DFT results

Crystal	Symmetry	System	lab value	Functional	Remark	Result
Sr2Pd3Cu	R-3m	-	-	r²SCAN	-	real part of the dielectric function at 633 nm 1.2; Im(ε) at 633 nm 21
Sr2Zn3Al	P-6m2, No. 187	(11-20) biaxial strain, ε = +2%	-	GGA-PBEsol	doubtful	strain-induced change in total energy 4.673 meV/atom
Li4MnSi2O7	Cc, No. 9	-	-	r²SCAN+U	-	mh* along a 7.0 mₑ; hole effective mass along the b axis 9.7 mₑ; mh* (⊥ ab plane) 29 mₑ
BiNiO4	I41md, No. 109	-	-	r²SCAN+U	-	density of states effective mass for electrons 0.30 mₑ; effective DOS Nc (T = 300 K) 4.2e+18 per cm³; energy separation to the next conduction band of the same spin 0.24 eV; opposite-spin CB edge relative to the overall CB minimum 0.04 eV; hole eff. mass 1.9 mₑ; effective hole mass for density of states calculations 1.2 mₑ
Sc2RuNi	Fm-3m, No. 225	-	-	rSCAN	-	calculated energy gap 0.0 eV
GdCo4Sn6(101) surface	I-42m, No. 121	-	-	RPBE	on (101), O next to Gd, H to Co and Gd	DFT-RPBE H2O dissociation barrier relative to the adsorbed molecule 0.38 eV; RPBE transition-state energy for H2O dissociation -0.351 eV; RPBE dissociative adsorption energy of H2O (adjacent fragments) -1.63 eV
Ca2Cu7Al	P-4m2, No. 115	-	-	r²SCAN	-	N(EF) 0.41 per eV per atom
BaSr2	R-3m, No. 166	-	-	r²SCAN	-	magnetisation μ0M 0.002 T
Ba2AmB6O12	R-3, No. 148	-	-	r²SCAN	-	magnetisation μ0M 0.29 T
Ca2Mo3O8	P-1, No. 2	-	-	r²SCAN+U	-	shear modulus μ 48.4 GPa; Young's modulus 129 GPa; Poisson's ratio 0.33; ρ_calc 4.72 g/cc; modulus of hydrostatic compression 123 GPa; universal anisotropy 0.56
FeO	I4/mmm	-	-	r²SCAN	not the ground state	magnetization M 0.0 μB/atom
cubic perovskite TlMnCl3	Pm-3m	-	-	vdW-DF-cx	-	isotropic shear modulus 19.3 GPa; Young's modulus of a randomly oriented polycrystal 49.6 GPa; isotropic Poisson ratio ν 0.287; elastic stiffness c11 67.5 GPa; elastic stiffness c12 24.3 GPa; elastic stiffness c13 24.3 GPa
Fe7Ru	Fm-3m	-	-	HSE12s	-	calculated energy gap 0.0 eV
Ti5Ge3	P63/mcm, No. 193	-	-	r²SCAN	-	energy of the highest-frequency phonon mode 47 meV
Fe3Ni7	C2/m, No. 12	-	-	r²SCAN	-	bare plasma frequency ωpl 6.08 eV; rms Fermi velocity ⟨v_F²⟩^(1/2) 5.26 ×10⁵ m/s; bulk resistivity × electron mean free path 10.1 ×10⁻¹⁶ Ω m²; min. plasma freq. 5.90 eV; largest principal value of ωp 6.28 eV; product of resistivity and electron mean free path along the most favourable axis 8.93 ×10⁻¹⁶ Ω m²
HfCrFeAl	F-43m, No. 216	neutral Al-on-Hf antisite, 32-atom simulation cell, with respect to the elemental phases	-	SCAN+rVV10	doubtful: it includes the strain energy of another functional's geometry	ΔEf 0.9 eV
anticotunnite dimagnesium germanide	-	-	-	r²SCAN	-	average net Bader charge per Mg atom 1.54 e; average net Bader charge per Ge atom -3.08 e
ferroelectric sodium nitrite	-	-	formation enthalpy = -359.4 kJ/mol (298 K)	LAK	-	formation enthalpy -1.0 eV/atom
WRu4Al3	I4/mmm, No. 139	-	-	HSE06	without LO-TO splitting	highest phonon wavenumber at q = 0 (without LO–TO splitting) 384 cm⁻¹
CeEuCr2O6	Imm2, No. 44	-	-	r²SCAN+U	-	formation enthalpy -3.0 eV/atom
RbLiUCl6	P-31c, No. 163	-	-	r²SCAN+U	-	electron band mass 43.00 mₑ
MgMnPt4Au2N2	I4/mmm, No. 139	-	-	r²SCAN	not the ground state	electronic DOS in a window of about ±0.2 eV centered on the Fermi energy 0.343 states/eV per atom; spin polarization ratio near the Fermi energy -3.19 %; maximum local spin moment 3.377 μB
MgTe	Fm-3m	-	MgTe (P63mc): formation enthalpy = -208 kJ/mol, or -1.08 eV/atom (powder, tabulated experimental enthalpy)	PET-OMAD-S+D3(BJ) (machine-learned potential)	-	formation enthalpy -0.8 eV/atom
Rb3Sb2Br9	P-3c1, No. 165	-	Rb3Sb2Br9 (P-3m1): volume = 37.89 Å³/atom (diffraction)	r²SCAN+rVV10	-	V/N 36 Å^3/atom